compound; space group; case; experimental value; method; remark; result
ordered Cd0.8Hg0.2Te; I-4; Ga_{Cd} defect, on 1 of 12 sublattice sites; undoped Cd0.8Hg0.2Te (alloy, F-43m): band gap = 1.05 eV (300 K, optical transmission); revPBE; -; "computed largest spacing between adjacent energy levels near the Fermi level 0.505 eV; computed energy gap between occupied and unoccupied states 0.000 eV"
HfSiC2; P3m1; neutral Si_{C} defect (next to 1 Hf and 3 Si), periodic cell with 32 atoms; -; r2SCAN; -; "computed largest spacing between adjacent energy levels near the Fermi level 0.682 eV; computed energy gap between occupied and unoccupied states 0.682 eV"
Mg3FeS8; R-3; -; -; PBE; -; "computed largest spacing between adjacent energy levels near the Fermi level 0.283 eV; computed energy gap between occupied and unoccupied states 0.283 eV"
cotunnite-type SrH2; Pnma; Ca substituting for Sr, 1 in 8; -; PBE+D3(BJ); -; "computed largest spacing between adjacent energy levels near the Fermi level 3.119 eV; computed energy gap between occupied and unoccupied states 3.119 eV"
TiSi2O6; C2; -; -; PBE+U; -; "computed largest spacing between adjacent energy levels near the Fermi level 4.341 eV; computed energy gap between occupied and unoccupied states 4.341 eV"
MgZnSiGeO6; R3; -; -; PBE0@PBE; -; "computed largest spacing between adjacent energy levels near the Fermi level 5.995 eV; computed energy gap between occupied and unoccupied states 5.995 eV"
magnesium orthosilicate; Fd-3m; Al_{Mg} defect, on 1 of 16 sublattice sites; undoped Mg2SiO4 (forsterite, Pnma): band gap = 7.8 eV; r2SCAN; -; "computed largest spacing between adjacent energy levels near the Fermi level 5.349 eV; computed energy gap between occupied and unoccupied states 0.000 eV"
Ta2LiNaO6; R3; -; -; WC; -; "computed largest spacing between adjacent energy levels near the Fermi level 3.317 eV; computed energy gap between occupied and unoccupied states 3.317 eV"
ordered CdS0.5Se0.5; P3m1; -; -; PBE; -; "computed largest spacing between adjacent energy levels near the Fermi level 0.674 eV; computed energy gap between occupied and unoccupied states 0.674 eV"
ordered CdS0.5Te0.5; P3m1; Sb_{S} defect, with 16.7% antimony and +3% equibiaxial strain parallel to (0001) in the ordered crystal's frame; -; r2SCAN; -; "computed largest spacing between adjacent energy levels near the Fermi level 0.369 eV; computed energy gap between occupied and unoccupied states 0.000 eV"
Cs2Al2As2O7; C2; N substituting for O (site 2 of 3), 1 in 14; -; PBE0@PBE; doubtful; computed largest spacing between adjacent energy levels near the Fermi level 3.303 eV
MoW2S4Se2; Cm; neutral Se_{S} defect (site 1 of 4), periodic cell with 27 atoms; -; GFN1-xTB (tight binding); -; "computed largest spacing between adjacent energy levels near the Fermi level 1.425 eV; computed energy gap between occupied and unoccupied states 1.425 eV"
Al2GaP3; P3m1; Si_{P} defect (next to 1 Al and 3 Ga), 8.33% Si doping; -; PBE; doubtful: the moment doesn't fit the electron count, so bands are partly filled on this k-mesh; "computed largest spacing between adjacent energy levels near the Fermi level 1.030 eV; computed energy gap between occupied and unoccupied states 0.000 eV"
Cd3ZnS2Se2; P3m1; neutral Se vacancy (next to 4 Cd), 32-atom cell; -; mBJ; -; "computed largest spacing between adjacent energy levels near the Fermi level 1.952 eV; computed energy gap between occupied and unoccupied states 1.952 eV"
hexagonal La2O3; P-3m1; -; band gap = 6.0 eV (approximate); HSE06@PBE; -; "computed largest spacing between adjacent energy levels near the Fermi level 5.592 eV; computed energy gap between occupied and unoccupied states 5.592 eV"
ordered In0.5Al0.5N; I-42d; neutral V_{Al} defect, periodic cell with 32 atoms; In0.5Al0.5N (alloy, wurtzite, P63mc): optical gap = 2.56 eV (film, sputtered on sapphire, degenerate n-type 10^20-10^21 cm-3, Burstein-Moss shifted); PBEsol; -; "computed largest spacing between adjacent energy levels near the Fermi level 0.341 eV; computed energy gap between occupied and unoccupied states 0.262 eV"